DFT-LDA gives AgMg2F5 (No. 63) (remark: doubtful) a directionally averaged hole effective mass (harmonic mean) of 3.838 m_e.

r2SCAN+rVV10 gives HfAu2Te3 (No. 11) an average Bader charge of Au of -0.44 e, an average Bader charge of Hf of 1.81 e and an average Bader charge of Te of -0.31 e.

HLE16 predicts that ordered In0.5Ga0.5Se0.75S0.25 (No. 6) has a directionally averaged hole effective mass (harmonic mean) of 1.001 m_e.

r2SCAN with HSE06 band edges gives Mg vacancy in Li4Ca2MgSi2N6 (C2/m) a full width at half maximum of the emission band at room temperature for electron capture at charge -1 of 0.52 eV.

optB88-vdW predicts that a Cu4Pt(001) slab (No. 87) (7.4 Å thick film) (remark: doubtful: it includes the strain energy of another functional's geometry) has a γ_surf of 1.90 J/m2.

PBEsol + spin-orbit coupling predicts that SnAu5 (No. 155) has a superconducting transition temperature for μ* = 0.10 of 0.66 K and a superconducting transition temperature for μ* = 0.16 of 0.17 K.

r²SCAN gives Pt7WTi5Ge5Sb2 (No. 1) a net magnetic moment μ of 0.00 Bohr magnetons per atom.

r2SCAN+rVV10 predicts that RbZnRuCl6 (P312) has a me* in the ab plane of 16 m_e.

r2SCAN+D3(BJ) gives SnLa2Cl2 (No. 166) a V/N of 32.7 Å^3/atom.

HSE gives a random alloy of Ge0.722Si2.278N4 (P63/m) a theoretical band gap with SOC of 5.44 eV and a theoretical Eg (direct) of 5.59 eV.

r²SCAN predicts that PtPdCaGe2 (No. 129) has a CIE L* of 84, a redness (a*) of -1, a color parameter b* of 15 and a chroma (C*ab) of 15.

GGA-PBEsol gives GaNbTaC (No. 7) (superlattice period 2 + 2) a V/N of 14.1 Å^3/atom.

r2SCAN+rVV10 gives ZrLa3Rb3Se8 (No. 166) a La quadrupolar coupling constant CQ (absolute value) of 32.2 MHz, a highest ν_NQR(La) of 6.90 MHz, an electric field gradient Vzz at Zr of 0.48 ×10²¹ V/m², a η of the EFG at Zr of 0.00, a Zr quadrupolar coupling constant CQ (absolute value) of 2.05 MHz and a highest ν_NQR(Zr) of 0.614 MHz.

PBEsol+DMFT predicts that Nb2Co7 (C2/m) (-1.6% biaxial strain in the (100) plane) has a highest long-lived on-site d-electron moment in the paramagnetic (PM) phase of 0.398 μB, a largest instantaneous d-electron local moment of 1.745 μB and a m*/m_band of 1.575.

r²SCAN gives aluminium selenite (Al2(SeO3)3) (No. 176) a V/N of 13.2 Å^3/atom.

r²SCAN predicts that CrBeDy3S7 (No. 173) has a max. phonon frequency of 556 cm⁻¹, a frequency of the highest longitudinal optical (LO) mode at the Γ point of 546 cm⁻¹, a ⟨ωph⟩ of 230 cm⁻¹, a Debye temperature θD from the average phonon frequency of 442 K, a width of the largest phonon bandgap of 152 cm⁻¹ and a zero-point energy of 42.8 meV per atom.

HSE gives Y2DyTl3Se6 (No. 12) (remark: 4f levels left out) a theoretical VBM–CBM gap of 1.74 eV.

r²SCAN gives CuRh4Ge2 (No. 166) a V/N of 14.1 Å^3/atom.

PET-OMAD-S (machine-learned potential) gives ZnAg2SiSTe3 (No. 8) a bulk modulus B0 of 50 GPa.

r2SCAN+U predicts that ZnNiF6 (R-3) (at 300 K) has a cubic anharmonicity of the forces at classical thermal amplitudes as a percentage of the harmonic term of 17, a percentage contribution of four-phonon processes to the scattering of heat-carrying phonons of 9 and a percentage of κ_lat carried by phonon coherences of 4.

r2SCAN+rVV10 predicts that C12H8Cl2MnN4 (No. 14) has a 46 component of the elastic stiffness tensor in Voigt notation of -0.4 GPa.

r²SCAN predicts that SnMgCa2N (No. 123) has a total DOS at the Fermi energy calculated with SOC of 0.36 per eV per atom.

r2SCAN+rVV10 gives Au2CdI4 (No. 82) an E_above_hull of 123 meV per atom, a cohesive energy per atom of 2.31 eV/atom, a ρ_calc of 6.83 g/cm^3 and a formation energy E_f calculated with spin–orbit coupling (SOC) of -0.171 eV/atom.

r2SCAN+U gives Ca2Fe(PO4)2·4H2O (P-1) an effective mass of electrons at an angle of 6° to the crystallographic b axis of 41 m_e.

As measured, unstrained AgInSe2 (I-42d) has a volume of 27.00 Å³/atom (diffraction). GGA-PBEsol gives chalcopyrite AISe (No. 122) (-0.5% (110) biaxial strain) a V/N of 27.2 Å^3/atom.

r²SCAN gives Ba8Sr7TcO32 (No. 1) a bulk modulus B0 of 68 GPa.

r2SCAN shifted to the HSE06 gap predicts that Nb2BaLi2O7 (No. 12) has a static refractive index n(0) of 2.13, an electronic contribution to the dielectric constant of 4.55, a 589 nm refractive index of 2.20, a static electronic birefringence of 0.063, a Δn at 589 nm of 0.065 and a reciprocal dispersive power of 24.

HSE predicts that AsSeF (No. 186) has a theoretical Eg (direct) of 2.672 eV and a directionally averaged hole effective mass (harmonic mean) of 1.359 m_e.

r²SCAN predicts that BaSrCdSb2 (Cmc21) has a directionally averaged hole effective mass (harmonic mean) of 0.263 m_e.

r²SCAN gives amorphous Al44Si26B18Mg12 oxynitride with 8% N (remark: a learned potential made the glass) a DC dielectric constant of 6.937.

r²SCAN gives Ga4In2Mg (No. 65) a N(EF) of 0.36 per eV per atom.

r2SCAN+rVV10 predicts that amorphous Ge55Ta45 oxide (remark: a learned potential made the glass) has a density d of 5.79 g/cm^3.